{"formula": "Ti2ReIr", "sg": "Fm-3m", "xc": "r²SCAN", "theoretical bandgap energy [eV]": 0.0}
{"formula": "rubidium rhodium fluoride RbRhF₄", "sg": "#140", "xc": "HSE", "theoretical bandgap energy [eV]": 2.8}
{"formula": "wurtzite CuH", "xc": "HSE", "theoretical bandgap energy [eV]": 1.5}
{"formula": "3C-GeC", "xc": "HSE", "theoretical bandgap energy [eV]": 2.4}
{"formula": "sodium lanthanum sulfide NaLaS₂", "sg": "#186", "xc": "GW (G0W0@r2SCAN)", "theoretical bandgap energy [eV]": 4.1}
{"formula": "rubidium aluminum sulfide RbAlS₂", "sg": "#82", "xc": "HSE", "theoretical bandgap energy [eV]": 3.9}
{"formula": "Sc₂BrCl₂", "sg": "#12", "xc": "HSEsol", "theoretical bandgap energy [eV]": 1.1}
{"formula": "beta-Li₃Sb", "case": "ε = +1.6% along [110], all other strain components zero", "measured": "unstrained Li3Sb (β, Fm-3m): band gap = 1.25 eV", "xc": "GGA-PBEsol", "theoretical bandgap energy [eV]": 0.6}
{"formula": "NbSSe", "sg": "Pm", "case": "sheet, 2 layers", "xc": "PBE+rVV10L", "theoretical bandgap energy [eV]": 0.0}
{"formula": "barium dysprosium oxide Ba₃Dy₄O₉", "sg": "#146", "xc": "r²SCAN", "remark": "4f levels left out", "theoretical bandgap energy [eV]": 4.2}
{"formula": "zinc-blende GaP", "sg": "F-43m", "case": "at 0.5 GPa", "measured": "GaP (sphalerite, F-43m) at ambient pressure: band gap = 2.24 eV (298 K)", "xc": "RPBE+D3+SOC", "theoretical bandgap energy [eV]": 1.7}
{"formula": "tantalum hafnium carbide TaHf₂C₃", "sg": "#164", "case": "cell parameters taken from TaNb₂C₃", "xc": "GGA-PBE", "theoretical bandgap energy [eV]": 0.0}
{"formula": "AgHgI3", "sg": "Cc", "xc": "HSE", "theoretical bandgap energy [eV]": 2.2}
{"formula": "LuNi₂B₂C", "sg": "#139", "measured": "band gap = 0 eV (a metal, no gap)", "xc": "GGA-PBE", "theoretical bandgap energy [eV]": 0.0}
{"formula": "ordered Sr₀.₁₂₅Ca₀.₈₇₅O", "sg": "#225", "xc": "evGW0", "theoretical bandgap energy [eV]": 6.7}
{"formula": "K₅La₄Si₄O₁₆F", "sg": "#82", "xc": "HSE", "theoretical bandgap energy [eV]": 6.9}
{"formula": "KBr", "sg": "Pm-3m", "measured": "KBr (phase not stated): band gap = 7.4 eV (from Wannier series limit, n=1 and 2 lines, optical exciton series)", "xc": "PBE0", "theoretical bandgap energy [eV]": 5.9}
{"formula": "cubic perovskite NaMgF₃", "xc": "HSE", "theoretical bandgap energy [eV]": 8.3}
{"formula": "vanadium molybdenum nitride VMo₃N₄", "sg": "#187", "xc": "DFT-LDA", "theoretical bandgap energy [eV]": 0.0}
{"formula": "tantalum tungsten molybdenum sulfide TaW₂MoS₈", "sg": "#25", "case": "ε = -3% along [100], all other strain components zero", "xc": "DFT-LDA", "theoretical bandgap energy [eV]": 0.0}
{"formula": "O3-KCrO₂", "xc": "r2SCAN+U+rVV10", "theoretical bandgap energy [eV]": 3.3}
{"formula": "GaBAs₂", "sg": "#160", "case": "(0001) biaxial strain, ε = -1.5%", "xc": "GGA-PBEsol", "remark": "doubtful: the gap is so narrow that the bands may be crossed or inverted", "theoretical bandgap energy [eV]": 0.0}
{"formula": "AlGeTe", "sg": "#164", "xc": "HSE", "theoretical bandgap energy [eV]": 1.2}
{"formula": "TiMoN2", "sg": "Imm2", "xc": "r2SCAN+rVV10", "theoretical bandgap energy [eV]": 0.0}
{"formula": "sodium mercury oxide Na₂HgO₂", "sg": "#139", "case": "(001) biaxial strain, ε = -4.5%", "xc": "PBE+D3(BJ)", "theoretical bandgap energy [eV]": 1.5}
{"formula": "cobalt aluminum chromium oxide Co₃Al₃Cr₂O₁₂", "sg": "#4", "xc": "r2SCAN+U", "theoretical bandgap energy [eV]": 0.8}
{"formula": "half-Heusler TiPtGe", "sg": "#216", "xc": "HSE", "theoretical bandgap energy [eV]": 1.7}
{"formula": "wurtzite AlP", "case": "uniaxially strained by -1% along [11̄00]", "measured": "unstrained AlP (F-43m): band gap = 2.45 eV (300 K, indirect)", "xc": "PBE0", "theoretical bandgap energy [eV]": 3.3}
{"formula": "potassium gold telluride KAuTe", "sg": "#51", "xc": "BEEF-vdW", "theoretical bandgap energy [eV]": 1.4}
{"formula": "KN3", "sg": "P3121", "xc": "PBE0", "theoretical bandgap energy [eV]": 6.8}
{"formula": "SrMoO4", "sg": "I41/amd", "xc": "r²SCAN", "theoretical bandgap energy [eV]": 4.3}
{"formula": "Ir2TiSi", "sg": "P63/mmc", "xc": "r²SCAN", "theoretical bandgap energy [eV]": 0.0}